With PBEsol, we obtain for Nb (space group Im-3m) an a-axis lattice constant of 3.271 Å, a mass density of 8.820 g/cm^3, an average nearest-neighbor distance ⟨d_NN⟩ of 2.832 Å, a shortest center-to-vertex distance in the Nb coordination polyhedron of 2.832 Å and a longest Nb–X distance (X = first-shell neighbor) of 2.832 Å. In the lab, it shows a = 3.302 Å and a density of 8.6 g/cm³ (wire).

With r²SCAN, we obtain for GdMgPt (space group P-62m, no. 189) a maximum local magnetic moment of 7.17 Bohr magnetons, a μ_0M_s of 1.36 T, a magnitude of the spin polarization at the Fermi level of 27 % and a lowest energy among non-FM spin configurations, referenced to FM of 5 meV per magnetic atom. Experiment gives it a net moment of 2.41 μB/atom.

Calculations on AuCuTe2Tl2 (space group Pmn21, no. 31) with r2SCAN+rVV10 yield a volume of 26 A^3/atom.

With r²SCAN, we obtain for NbSe (space group Pm-3m, no. 221) a density of states within about 0.2 eV of the Fermi energy of 0.585 states/eV per atom.